Calculated properties

formula & symmetry & case & theory & remark & theoretical band gap [eV] & measured \\
\hline
Sr4Zn2N2AsP & Pm & - & LDA+U & - & 0.73 & - \\
FHOSr & P6₃mc, no. 186 & - & revM06 & - & 8.06 & - \\
BaC₂ (barium acetylide) & C2/c, no. 15 & - & HSE12s & - & 3.27 & - \\
Ce₂O₂Po & I4/mmm, no. 139 & - & HSE06 & - & 2.19 & - \\
P₇Sn & P2₁/c, no. 14 & - & HSE06 & - & 1.02 & - \\
ZnCN₂ (zinc carbodiimide) & I4̄m2, no. 119 & - & r2SCAN+rVV10 & - & 3.17 & ZnCN2 (I-42d): band gap = 4.32 eV (indirect gap) \\
Al3P2As & C222 & at 3 GPa & r2SCAN0 & - & 2.81 & - \\
AgNaRb₂Se₄Ti & C222, no. 21 & - & PBEsol+DMFT & - & 1.58 & - \\
Dy₂Ge₂Mg & P4/mbm, no. 127 & - & HSE06 & 4f levels left out & 0.00 & - \\
Cu₃LaO₆ & Cccm, no. 66 & - & r2SCAN & - & 0.95 & - \\
MgO₄Zn₃ & Cmcm, no. 63 & (110) slab, 11.0 Å film & vdW-DF2 & - & 1.53 & Mg0.25Zn0.75O (alloy, wurtzite, P63mc): band gap = 3.8 eV (film, 300 K, optical absorption) \\
B₂FeRh₃Ru₂Ti₂ & Pbam, no. 55 & - & r2SCAN & - & 0.00 & - \\
Br₆Eu₂K & P3̄1m, no. 162 & - & HSE06 & - & 0.00 & - \\
InO₆ScZn₃ & R3m, no. 160 & - & HSE06 & - & 3.04 & - \\
10H-ZnS & P63mc & - & DD-r2SCANH & - & 3.98 & ZnS (cubic, F-43m): band gap = 3.68 eV (298 K) \\
PbZrO₃ (lead zirconium oxide) & R3̄c, no. 167 & - & LAK & - & 3.42 & - \\